Calculated properties

r2SCAN with HSE06 band edges predicts that a vacant O site (Va_O) in BaZn(CO3)F2 (P6_3/m, hexagonal) (remark: further charges may be stable) has a zero phonon line (electron capture at charge +2) of 4.13 eV, a relaxation energy (electron capture at charge +2) of 3.45 eV, a mean phonon energy (electron capture at charge +2) of 26 meV, a lower bound on the Huang Rhys factor (electron capture at charge +2) of 131.6 and a classical barrier to nonradiative capture (electron capture at charge +2) of 0.03 eV.
Experimentally, NbIr (P4/mmm) has a = 2.848, c = 3.863 Å (diffraction). r2SCAN0 gives L10 NbIr a lattice constant a of 2.843 Å and a lattice constant c of 3.846 Å.
r2SCAN meta-GGA gives V3Mn4Al (Pmmm, orthorhombic) a plasma frequency of 3.78 eV, a rms Fermi velocity of 4.60 ×10⁵ m/s, a resistivity times mean free path of 17.3 ×10⁻¹⁶ Ω m², a lowest plasma frequency of 3.55 eV, a highest plasma frequency of 4.00 eV and a resistivity times mean free path along best axis of 16.1 ×10⁻¹⁶ Ω m².
r2SCAN meta-GGA gives diffusion of the Zr_Al-Va_Al complex in aluminium nitride (-2 charge state) (remark: this method missed its lab check) a migration barrier (in all three dimensions) of 3.00 eV.